DFT results

[r2SCAN+rVV10] C17H16O2 (space group P21): calculated least direct gap = 3.13 eV
[r2SCANh] matlockite-type BaClF (space group P4/nmm): calculated least direct gap = 6.72 eV
[hybrid DFT (HSE06)] O₆Ra₂ScW (space group R-3m, rhombohedral): calculated least direct gap = 1.19 eV
[hybrid DFT (HSE06)] ordered Ga₀.₂Al₀.₈Sb (space group I-4, tetragonal): calculated least direct gap = 1.92 eV [experiment: Ga0.2Al0.8Sb (alloy, F-43m): band gap = 1.49 eV (300 K, cast ingot, p-type 8.6e17 to 2.8e18 cm-3, optical)]
[hybrid DFT (HSE06)] NaO₅UV (space group C2/c, monoclinic): calculated least direct gap = 2.26 eV
[hybrid DFT (HSE06)] AcN (space group Fm-3m, cubic): calculated least direct gap = 0.58 eV
[hybrid DFT (HSE06)] LaPdSe₃Y (space group P2₁/m, monoclinic): calculated least direct gap = 0.53 eV, calculated band gap with spin-orbit coupling = 0.47 eV, calculated least direct gap with spin-orbit coupling = 0.53 eV
[vdW-DF-cx] cubic OV: calculated least direct gap = 0.62 eV
[hybrid DFT (HSE06)] Ba2TmGaSe5 (space group Cmc21) (remark: 4f levels left out): calculated least direct gap = 1.95 eV
[hybrid DFT (HSE06)] (NH₄)₂C₆O₈N₆ (space group C2/m, monoclinic): calculated least direct gap = 1.97 eV, calculated band gap with spin-orbit coupling = 1.64 eV
[DFT (r2SCAN)] ZnTiN2 (space group P3m1): calculated least direct gap = 1.62 eV
[hybrid DFT (HSE06)] BiCrO₃ (space group R3c, rhombohedral): calculated least direct gap = 3.77 eV, calculated band gap with spin-orbit coupling = 3.08 eV [experiment: BiCrO3 (monoclinic distorted perovskite, C2/c): band gap = 1.4 eV (powder, soft X-ray emission and absorption)]